DFT (PBEsol) run on YCu in Pm-3m finished: density of states within about 0.2 eV of the Fermi level = 0.583 states/eV per atom, mean Fermi velocity = 5.839 10⁵ m/s, shear modulus (Hill average) = 37.83 GPa, Young's modulus (Hill average) = 97.62 GPa, elastic constant C11 = 123.3 GPa, elastic constant C12 = 54.74 GPa; vs measured: C11 116 GPa, C12 47.7 GPa
r2SCAN+U run on cesium chromium tungsten chloride CsCrWCl6 in C2 finished: volume = 32.4 Å³/atom
DFT (r2SCAN) run on CsVTeO6 in Imma finished: density = 5.36 g/cm³, cohesive energy = 4.60 eV/atom
PBEsol run on Si: the Si(001) surface with 2 Cl and 1 Si added, structure c7a43a finished: energy from the start = 0.43 eV
hybrid DFT (HSE06) run on calcium magnesium beryllium nitride CaMgBeN2 in C2/m finished: theoretical least direct gap = 2.35 eV
DFT-LDA run on zinc-blende ZnS finished: shear modulus (Hill average) = 37.00 GPa, Young's modulus (Hill average) = 97.30 GPa, elastic constant C11 = 117.3 GPa, elastic constant C12 = 72.60 GPa, elastic constant C44 = 51.84 GPa; vs measured: shear modulus 31.5 GPa (295 K, Voigt-Reuss-Hill average of measured elastic constants), Young's modulus 74.5 GPa (zinc blende), C11 104.6 GPa (zincblende, 300 K), C12 62.7 GPa (zinc blende), C44 44.3 GPa (zincblende, single crystal, 298 K)
DFT (r2SCAN) run on cubic Laves phase GdPt2 finished: shear modulus = 78 GPa, Young's modulus = 203 GPa
WC run on CaCN2 (calcium cyanamide) in R-3m, biaxially strained by -0.75% in the (0001) plane finished: lowest optical phonon at the zone centre (negative if imaginary) = 258.2 cm⁻¹
DFT (r2SCAN) run on scandium cobalt aluminum silicide ScCoAl4Si in P4/mmm finished: resistivity at 300 K of a square wire 8 nm wide in r2SCAN = 20.6 μΩ cm
DFT (PBEsol) run on HfZr3N4 in P4/mmm finished: volume = 11.7 Å³/atom
hybrid DFT (HSE06) run on CsBr4Cl in Cmcm finished: theoretical band gap = 3.04 eV
DFT (r2SCAN) run on ThGe2O6 in P63/mcm finished: volume = 11.9 Å³/atom
PBEsol, Reuss's bound at 300 K run on silver fluoride Ag3F2 in C2/m finished: Reuss bulk modulus at 300 K by PBEsol = 65 GPa
r2SCAN, for the best-conducting or the mean polarisation run on PdCd2 in Pnma (remark: above a zero of ε1 at 2.94 eV that is too damped to count) finished: energy of the lowest plasmon for the best-conducting or the mean polarisation = 8.53 eV
r2SCAN+rVV10 run on KAsF6 (potassium hexafluoroarsenate) in R-3 finished: density = 2.74 g/cm³, cohesive energy = 3.81 eV/atom
r2SCAN+rVV10 run on Sn2(BF4)F3 in P3m1 finished: theoretical band gap = 4.37 eV
DFT (PBE) run on hafnium titanium carbide HfTiC2 in Pmmn, (010)-plane biaxial strain: +2.25%, cell clamped out of plane finished: density of states within about 0.2 eV of the Fermi level = 0.148 states/eV per atom, mean in-plane stress, positive in tension = 11.99 GPa
PET-OMAD-S (machine-learned potential) run on LiI (lithium iodide) in P63/mmc finished: formation energy = -1.34 eV/atom; vs measured: LiI (NaCl type, Fm-3m): formation enthalpy -64.6 kcal/mol, or -1.4 eV/atom (298 K)
r2SCAN+rVV10 run on potassium lead sulfide K2PbS2 in P-3m1 finished: volume = 29.2 Å³/atom
DFT (r2SCAN) run on WAs2 (tungsten diarsenide) in C2/m finished: density of states within about 0.2 eV of the Fermi level = 0.360 states/eV per atom
a learned potential, quasi-harmonic to first order, on a structure that the potential relaxed and DFT didn't run on Pd7Ag4Ge6 in Im-3m finished: thermal expansion along c at 300 K by a learned potential = 15.1 10⁻⁶/K
hybrid DFT (HSE06) run on antifluorite sodium sulphide in Fm-3m finished: theoretical band gap = 3.57 eV
GW (G0W0 from PBE) run on Al2AsSb in P-4m2 finished: theoretical band gap = 1.32 eV
PET-OMAD-S (machine-learned potential) run on MoSi3C4 in P3m1 finished: bulk modulus = 213 GPa
DFT (r2SCAN) run on Rh2CoSn in Fm-3m finished: density = 10.82 g/cm³, energy above competing phases = 17 meV/atom, cohesive energy = 4.98 eV/atom, states at Fermi level = 0.44 per eV per atom
r2SCAN+U run on Cr3V16O18F2 in P-1 finished: density = 5.29 g/cm³, energy above competing phases = 67 meV/atom
DFT-LDA run on silver zinc nitride AgZnN in F-43m finished: density of states within about 0.2 eV of the Fermi level = 0.229 states/eV per atom, mean Fermi velocity = 3.105 10⁵ m/s
DFT (PBEsol) run on La-Cu compound LaCu2 in P6/mmm, under an applied pressure of 5 GPa finished: change in volume = -5.904 %
HSE06+D3(BJ) run on cubic boron arsenide in F-43m, biaxially strained by +3% in the (001) plane finished: theoretical band gap = 1.21 eV; vs measured: unstrained BAs (cubic, F-43m): band gap 1.81 eV
DFT-LDA run on InGaP2 in P3m1 finished: theoretical smallest direct gap = 0.560 eV; vs measured: Ga0.5In0.5P (alloy, F-43m): band gap 1.9 eV (298 K, direct, random alloy (disordered Ga/In))
DFT (PBEsol) run on AgAl3 in I4/mmm finished: density of states within about 0.2 eV of the Fermi level = 0.335 states/eV per atom, mean Fermi velocity = 13.30 10⁵ m/s, Drude plasma energy (mean over directions) = 10.14 eV, Drude plasma energy (in the basal plane) = 10.31 eV, Drude plasma energy (along c) = 9.801 eV, resistivity times mean free path, ρλ (mean over directions) = 6.721 10⁻¹⁶ Ω m²
DFT (r2SCAN) run on W2Re3Co3B4 in Pm finished: shear modulus = 122.3 GPa, Young's modulus = 329 GPa